[r²SCAN+rVV10] ferroelastic lead phosphate: pressure coefficient of the mean refractive index = 19.23 10⁻³ per GPa, stress-optical constant C_max = 20.66 per TPa, maximum M2 (longitudinal acoustic mode) = 30.3 10⁻¹⁵ s³/kg, Brillouin figure (n⁷p²/ρv)_max = 402.4 10⁻⁹ m² s/kg
[r2SCAN meta-GGA] α-boron suboxide: ρ = 2.62 g/cc, energy relative to competing phases = -40 meV per atom, crystal binding energy relative to isolated atoms = 6.43 eV/atom; vs experiment: density 2.65 g/cm³ (B4C type, powder, calculated from cell for B12O2, X-ray density)
[MACE-MPA-0 (machine-learned potential)] VTaN2 (#187): lowest zone-center optical phonon frequency (negative if imaginary) = 144.2 cm⁻¹
[HSE06@PBE] rock-salt cesium fluoride (#225), under 6 GPa: calculated minimum direct energy gap = 7.365 eV
[PBEsol, Reuss's bound at 300 K] ordered Ga0.25Al0.75 (#221): Reuss-averaged bulk modulus at 300 K (PBEsol) = 66 GPa
[DFT (PBE)] PbGeTeSe (#160): calculated smallest direct gap = 0.73 eV
[r2SCAN meta-GGA] Mo3ScC3 (#221): calculated bandgap energy = 0.0 eV
[G0W0 with spin-orbit coupling] NaSb3F10 (#173): calculated bandgap energy = 8.2 eV; vs experiment: band gap 5.0 eV
[r2SCAN meta-GGA] BaPd5Al3 (Cmcm): volume per atom = 19 Å3/atom
[r2SCAN meta-GGA] IrLiK3O4 (#12): maximum atomic magnetic moment μ_max = 1.12 μB, saturation magnetic polarisation Js = 0.00 T, energy of the lowest non-ferromagnetic order relative to the ferromagnetic state = -4 meV per magnetic atom
[DFT (PBE)] Os3Ta (#194): formation energy per atom = -0.1 eV/atom
[r2SCAN meta-GGA] Na2Pt2O3 (I41/amd): magnetic moment per atom = 0.0 μB/atom